Calculated properties

NaAcN2H2 [Cm] was studied in an estimate of Ce³⁺'s light (r²SCAN+U ΔSCF and a learned potential's force constants), where its estimated Stokes shift of Ce³⁺ equals 0.45 eV and its estimated width of each of Ce³⁺'s two emission bands at 300 K equals 284 meV.
calcium thorium phosphate [Pnma, orthorhombic] was studied in an estimate of Ce³⁺'s light (r²SCAN+U ΔSCF and a learned potential's force constants), where its estimated Stokes shift of Ce³⁺ equals 0.12 eV and its estimated width of each of Ce³⁺'s two emission bands at 300 K equals 144 meV.